Ru2TiMoSi4 in Pm by DFT-r2SCAN → average volume per atom 14 A^3/atom
zinc-blende InSb in F-43m by DFT (LDA) → average volume per atom 33 A^3/atom [measured: volume = 34.12 Å³/atom (diffraction)]